Within r2SCAN, BaSi2As2 (P42mc) is found to have a Fröhlich-model mass m* of valence-band holes of 0.25 m_e and a Fröhlich-model mass m* of conduction electrons of 0.68 m_e.
cubic AuSnSb (P2₁3) (biaxially strained by +2% in the (001) plane) was studied in MS1, where its density of electronic states g(E) within roughly 0.4 eV on either side of the Fermi level equals 0.423 states/eV per atom.
tetragonal HfTiAg₂ (P4mm) was studied in r2SCAN, where its bulk modulus B equals 120 GPa.
Within r2SCAN, rhombohedral Sr₂NF (R3m) (remark: elastically unstable) is found to have a D_calc of 4.54 g/cm³.
hexagonal GeSi (P6₃mc) was studied in r2SCAN, where its E_form equals 0.02 eV per atom.
Within LDA, tetragonal CrRh₄CuAl₂ (P4/mmm) is found to have a density of electronic states g(E) within roughly 0.2 eV on either side of the Fermi level of 0.645 states/eV per atom, a degree of spin polarisation around E_F of 62.14 % and a largest local spin magnetic moment μ_spin of 2.019 Bohr magnetons.
Hf2Si (I4/mcm) was studied in r2SCAN, where its a-axis resistivity at 300 K equals 34 μΩ·cm and its electrical resistivity along the c axis at 300 K equals 14 μΩ·cm.
Within PBEsol, tetragonal Mn₃Fe₃Co₂Pt₂ (P4mm) (at the lattice parameters of Mn₃Fe₃Co₂Ni₂) (remark: doubtful) is found to have an average nearest-neighbor distance of 2.383 Å and an average distance from the Pt site to its 12 nearest neighbors of 2.530 Å.
Within r2SCAN+rVV10, an amorphous solid of 38.3% CaO, 18.5% Al2O3, 36.8% SiO2, 6.5% MgO by moles (remark: a learned potential made the glass) is found to have a harmonic lattice specific heat C_V at 100 K of 0.281 J/(g K), a harmonic lattice specific heat C_V at 150 K of 0.442 J/(g K), a harmonic lattice specific heat C_V at 200 K of 0.570 J/(g K), a harmonic lattice specific heat C_V at 250 K of 0.672 J/(g K), a harmonic lattice specific heat C_V at 300 K of 0.752 J/(g K) and a harmonic lattice specific heat C_V at 400 K of 0.867 J/(g K).
rhombohedral SrMg₂ZnIn₄ (R3̄m) was studied in r2SCAN, where its CIELAB lightness equals 90, its CIELAB a* equals -1, its CIE b* equals 0.00 and its C* value in CIELAB color space equals 1.
Within r2SCAN+rVV10 shifted to the HSE06 gap, NaMg2InSe4 (I-42m) is found to have a RI (long-wavelength limit) of 2.16, an ε_∞ of 4.68, an index of refraction at 589 nm of 2.28, a birefringence in the long-wavelength limit of 0.016, a birefringence Δn at 589 nm of 0.024 and an Abbe number of 12.
tetragonal Ca₃Al₂Hf₂SiO₁₂ (I4₁/acd) was studied in an estimate of Ce³⁺'s light (PBEsol ΔSCF and a learned potential's force constants, scaled to measurement), where its estimated photon energy of 5d → 4f emission from trivalent cerium equals 2.72 eV.
orthorhombic LaAu₆Zn₆ (Immm) was studied in r2SCAN, where its La 5d partial density of states at the Fermi level per eV per La atom equals 0.78, its La 4f partial density of states at the Fermi level per eV per La atom equals 0.073, its Au 5d partial density of states at the Fermi level per eV per Au atom equals 0.062 and its Zn 3d partial density of states at the Fermi level per eV per Zn atom equals 0.007.
BaCr4S7 (P21/c) was studied in r2SCAN, where its square root of the per-axis mean-square displacement (MSD) of Ba at 0 K equals 0.046 Å, its square root of the per-axis mean-square displacement (MSD) of Cr at 0 K equals 0.042 Å and its square root of the per-axis mean-square displacement (MSD) of S at 0 K equals 0.050 Å.
Within SevenNet-0 (machine-learned potential), Ir5Ni (P4/mmm) (+2% biaxial strain in the (110) plane) is found to have a lowest zone-centre optic mode frequency (negative when imaginary) of 11.00 cm^-1.
Within r2SCAN+rVV10, amorphous Ge₄₀Se₃₁Sb₂₉ (remark: a learned potential made the glass; its conductivities tend to be high) is found to have a κ_min (Cahill-Pohl, 300 K) of 0.37 W/(m K), a high-temperature limit of the Cahill-Pohl minimum thermal conductivity of 0.38 W/(m K), a longitudinal sound speed c_L of 2.97 km s⁻¹ and a S-wave velocity of 1.67 km s⁻¹.
Within r2SCAN, Zr2Pt2GaAl (P-6m2) (+2.25% shear strain between [1-100] and [0001]) is found to have a density of electronic states g(E) within roughly 0.2 eV on either side of the Fermi level of 0.573 states/eV per atom, an energy relative to the unstrained structure of 1.438 meV atom⁻¹ and a shearing stress of 1.165 GPa.
Within r2SCAN, tetragonal BaSrMg₂Si₂ (P4mm) (300 K) is found to have a frequency at which the normalised accumulated lattice thermal conductivity reaches 50% of 49 cm^-1 and a frequency at which the normalised accumulated lattice thermal conductivity reaches 90% of 155 cm^-1.
Within r2SCAN, rhombohedral SrGa₂SnO₆ (R3̄) (300 K) is found to have a cubic-to-harmonic force ratio in percent at classical thermal displacements of 14, a percent of heat-carrying phonon scattering due to four-phonon processes of 4 and a coherences' conductivity κ_C as a percentage of total lattice thermal conductivity of 5.
trigonal CsLiUI₆ (P3̄1c) was studied in r2SCAN+U, where its average Bader charge of Cs equals 0.87 e, its average Bader charge of Li equals 0.91 e, its average Bader charge of U equals 2.05 e and its average Bader charge of I equals -0.64 e.
tetragonal KHF₂ was studied in GW (G0W0@r2SCAN), where its calculated smallest valence-to-conduction band separation at the same k-point equals 12.25 eV, its VBM quasiparticle weight Z equals 0.83 and its quasiparticle renormalization factor Z at the CBM equals 0.91.
tetragonal Co₃Al₂ (I4/mmm) (double counting: fixed, bands: r2scan, kelvin: 600) was studied in r2SCAN+DMFT at 600 K with a fixed double counting, where its magnetic-ion share of the DMFT DOS at the gap edge where that share is smaller (0 if gapless or if a wide band sets the gap) equals 0.00 %.
trigonal Y₂Pt₁₂Si₇ (P3̄) was studied in r2SCAN, where its calculated fundamental gap including spin–orbit effects equals 0.00 eV.
Ti3Zn2Al4 (C2/m) was studied in r2SCAN, where its CIELAB lightness equals 71, its CIELAB a* equals 0.00, its CIE b* equals 2 and its C* value in CIELAB color space equals 2.
Within r2SCAN, orthorhombic CaNi₂Ga₅ (Immm) is found to have an E_form of -0.45 eV per atom.
Within r2SCAN, monoclinic LuTiO₃Cl (C2/m) (600 K) is found to have an a-axis κ_ph within one 100 nm crystallite of 1.8 W/(m K), a κ_L ∥ b (within one 100 nm grain) of 2.8 W/(m K) and a lattice thermal conductivity along the c axis within a single 100 nm grain of 1.1 W/(m K).
cubic MgScAu₂ (Fm3̄m) was studied in r2SCAN, where its electron MFP at 300 K equals 7.490 nm.
Within r2SCAN+U+rVV10, monoclinic InVBr₄ (C2/m) is found to have an In 5s partial density of states at the Fermi level per eV per In atom of 0.19, an In 5p partial density of states at the Fermi level per eV per In atom of 0.001, a V 3d partial density of states at the Fermi level per eV per V atom of 0.070 and a Br 4p partial density of states at the Fermi level per eV per Br atom of 0.049.
Sc3Co2Si4 (C2/m) was studied in r2SCAN, where its elastic constant C11 equals 214 GPa, its elastic constant C12 equals 93.8 GPa, its elastic constant C13 equals 58.5 GPa, its elastic constant C22 equals 271 GPa, its elastic constant C23 equals 69.8 GPa and its elastic constant C33 equals 280 GPa.
hexagonal CeCdTl (P6₃/mmc) was studied in r2SCAN, where its volume per atom equals 27.3 Å3/atom.
Within r2SCAN+U ΔSCF, scaled to measurement, monoclinic Li₃SrCaPN₄ (P2₁) is found to have an est. first 4f-to-5d transition energy of Ce(III) in absorption of 1.77 eV.
cubic SrMn₄F₁₂ (Im3̄m) was studied in r2SCAN+U, where its magnetization M equals 1.06 Bohr magnetons per atom.